First-principles data

[DFT (r2SCAN)] Sr4Pd5ZnP6 (space group #71): colour parameter L* = 68, a* = 2, b* = 0.00, chroma (C*ab) = 2
[hybrid DFT (HSE06)] Bi13O20 (space group #197): cell volume per atom = 16.8 Å³/atom; vs experiment: volume = 16.32 Å³/atom (diffraction)
[DFT (r2SCAN)] Sr3Fe2TeO9 (space group #12): computed band gap = 2.22 eV
[DFT (r2SCAN)] UVP (space group #62): resistivity–mean free path product along the worst axis = 33.3 ×10⁻¹⁶ Ω m², spin polarisation of the current = -2 %
[HSE06 + SOC] La2Ru3Ge5 (space group #72), electron transport: thermopower S with 1e+18 carriers/cm³ at 600 K = 9 μV K⁻¹, thermopower S with 1e+19 carriers/cm³ at 600 K = 8 μV K⁻¹, thermopower S with 1e+20 carriers/cm³ at 600 K = -1 μV K⁻¹, thermopower S with 1e+21 carriers/cm³ at 600 K = -30 μV K⁻¹
[Eliashberg theory (on r2SCAN's linear response, with PBEsol's spin-orbit correction)] C15 LuNi2: electronic heat capacity coefficient calculated with r2SCAN, after any correction for spin-orbit interaction = 4.99 mJ/(mol K²), anisotropic Eliashberg Tc (r2SCAN, with any spin-orbit correction) = 0.0 K, electron-phonon coupling strength from r²SCAN with any correction for spin-orbit interaction = 0.21, isotropic Eliashberg Tc (r2SCAN, SOC-corrected where applicable) = 0.0 K, λ⟨ω²⟩ = 70.3 meV², logarithmic average phonon frequency ω_log in r2SCAN, including any spin-orbit correction = 14.6 meV
[r2SCAN+rVV10] CoPt3O8 (space group R-3m), at 600 K: median heat-carrier speed in the least thermally conductive direction = 1.2 km s⁻¹, median phonon scattering time for heat-carrying modes in the direction of poorest heat conduction = 32 ps
[DFT (r2SCAN)] HfRuGa (space group #189): average interband contribution to Im(ε) in the 800–2500 nm range = 32
[DFT (PBEsol)] scandium monoselenide (space group #187): ρλ perpendicular to the c-axis = 9.234 10⁻¹⁶ Ω m², c-axis resistivity–mean free path product = 13.34 10⁻¹⁶ Ω m²
[r2SCAN with the coupling to phonons] ScZrRu2 (space group #225): electronic heat capacity coefficient calculated with r2SCAN, after any correction for spin-orbit interaction = 4.18 mJ/(mol K²)
[optPBE-vdW] ferroelectric lithium niobate, uniaxial [0001] strain of +2.4%: computed smallest direct gap = 3.545 eV; vs experiment: unstrained LiNbO3 (R3c): smallest direct gap = 4.3 eV (single crystal, 298 K, direct transition)
[SevenNet-l3i5 (machine-learned potential)] In2GaAl3Sb6 (space group #157): bulk modulus B = 42 GPa
[r2SCAN with HSE06 band edges] Ruddlesden-Popper SrLa2Al2O7, Mg_{Al} (remark: further charges may be stable): no-phonon line energy for electron trapping by the defect in charge state 0 = 3.48 eV, reorganization energy for electron capture by the q = 0 defect = 1.09 eV, mean phonon energy ħω for electron capture at q = 0 = 58 meV, lower-bound Huang-Rhys factor for capture of an electron by the defect with charge 0 = 18.6, classical activation energy for non-radiative electron capture by a centre of charge 0 = 1.31 eV, luminescence peak if a centre of charge 0 captures an electron radiatively = 2.39 eV
[DFT (r2SCAN)] AgZnAsO4 (space group #82), +0.75% (001) biaxial strain: lowest zone-center optical phonon frequency (negative if imaginary) = 55.08 cm^-1, ε∞ (isotropic average) = 3.457, direction-averaged n(0) = 1.859, signed birefringence (nε − nω) = -0.063
[hybrid DFT (HSE06)] Y2MnSe4 (space group #227): computed band gap = 2.02 eV
[DFT (r2SCAN)] FeRhAs4 (space group P2/m): 46 component of the elastic stiffness tensor in Voigt notation = -7.2 GPa